{"compound": "InGa2As3", "space_group": "No. 12", "method": "GGA-PBEsol", "volume [Å³ per atom]": 24.7}
{"compound": "Ta2NbRu", "space_group": "No. 123", "method": "GGA-PBEsol", "volume [Å³ per atom]": 16.3}
{"compound": "ordered GaTe0.25Se0.75", "space_group": "No. 8", "method": "r2SCAN+rVV10", "volume [Å³ per atom]": 26.1}
{"compound": "Ca3Pt7Al2", "space_group": "No. 166", "method": "r²SCAN", "volume [Å³ per atom]": 18.2}
{"compound": "ZrTiSi2O8", "space_group": "No. 71", "method": "r²SCAN", "volume [Å³ per atom]": 9.7}
{"compound": "Na3AgI3Br", "space_group": "No. 221", "method": "vdW-DF-cx", "volume [Å³ per atom]": 30.5}
{"compound": "NiIr", "space_group": "No. 123", "method": "r²SCAN", "volume [Å³ per atom]": 12.5}
{"compound": "CdGa2SnAs4", "space_group": "No. 121", "method": "r²SCAN", "volume [Å³ per atom]": 25.4}
{"compound": "copper(I) chromite (CuCrO2)", "space_group": "No. 63", "system": "at 4.5 GPa", "method": "r²SCAN", "volume [Å³ per atom]": 10.5, "lab value": "CuCrO2 (R-3m) at ambient pressure: volume 10.91 Å³/atom (diffraction)"}
{"compound": "CsBaPaO4", "space_group": "No. 107", "method": "r²SCAN", "volume [Å³ per atom]": 19.9}
{"compound": "bcc elemental tantalum", "method": "revPBE+D3", "volume [Å³ per atom]": 17.6, "lab value": "volume 18.06 Å³/atom (diffraction)"}
{"compound": "Cs2SiGeH6", "space_group": "Pm", "method": "r²SCAN", "volume [Å³ per atom]": 21.6}
{"compound": "YScMnNiIr", "space_group": "No. 57", "method": "r²SCAN", "volume [Å³ per atom]": 18.4}
{"compound": "zinc metaborate (ZnB2O4)", "space_group": "No. 66", "method": "GGA-PBEsol", "volume [Å³ per atom]": 8.2}
{"compound": "Ti10NiSnSb4", "space_group": "No. 97", "method": "r²SCAN", "volume [Å³ per atom]": 17.8}
{"compound": "Lu6In2O", "space_group": "No. 225", "system": "+1% (001) biaxial strain", "method": "r²SCAN", "volume [Å³ per atom]": 23.4}
{"compound": "ScCrIr4Ga2", "space_group": "No. 123", "method": "r²SCAN", "volume [Å³ per atom]": 14.4}
{"compound": "SiF4", "space_group": "C2/c", "method": "rev-vdW-DF2", "remark": "doubtful: two programs disagree under rev-vdW-DF2", "volume [Å³ per atom]": 14.6, "lab value": "SiF4 (I-43m): volume 15.83 Å³/atom (diffraction)"}
{"compound": "K2CdBr3Cl", "space_group": "No. 71", "method": "r2SCAN+rVV10", "volume [Å³ per atom]": 32.6}
{"compound": "ordered Cs0.6Rb0.4H", "space_group": "No. 12", "method": "r2SCAN+rVV10", "volume [Å³ per atom]": 29.3}
{"compound": "Rb2InPuBr6", "space_group": "No. 14", "method": "r2SCAN+U", "volume [Å³ per atom]": 39.1}
{"compound": "Pt2B", "space_group": "Pnnm", "method": "GGA-PBEsol", "volume [Å³ per atom]": 12.9}
{"compound": "RhPt2Au", "space_group": "No. 99", "method": "r²SCAN", "volume [Å³ per atom]": 15.5}
{"compound": "MAX-phase V2GaC", "method": "PET-MAD-S 1.6 (machine-learned potential)", "volume [Å³ per atom]": 11.8}
{"compound": "V2TiMoO8", "space_group": "Immm", "method": "CHGNet 0.3.0 (machine-learned potential)", "volume [Å³ per atom]": 10.8}
{"compound": "NaTl2CeBr6", "space_group": "No. 14", "method": "r2SCAN+U", "volume [Å³ per atom]": 34.7}
{"compound": "La8CoRh3", "space_group": "R-3m", "method": "r²SCAN", "volume [Å³ per atom]": 31.6}
{"compound": "C14 SrMg2", "space_group": "No. 194", "method": "GGA-PBEsol", "volume [Å³ per atom]": 30.5, "lab value": "volume 31.40 Å³/atom (diffraction)"}
{"compound": "chalcopyrite BeSiAs2", "space_group": "No. 122", "method": "r2SCANh", "volume [Å³ per atom]": 18.8}
{"compound": "CaIn2S3O", "space_group": "No. 8", "method": "SevenNet-l3i5 (machine-learned potential)", "volume [Å³ per atom]": 21.8}
{"compound": "SrCuScSe3", "space_group": "No. 62", "method": "r²SCAN", "volume [Å³ per atom]": 23.3}
{"compound": "Re2GaC", "space_group": "No. 187", "method": "GGA-PBEsol", "volume [Å³ per atom]": 12.2}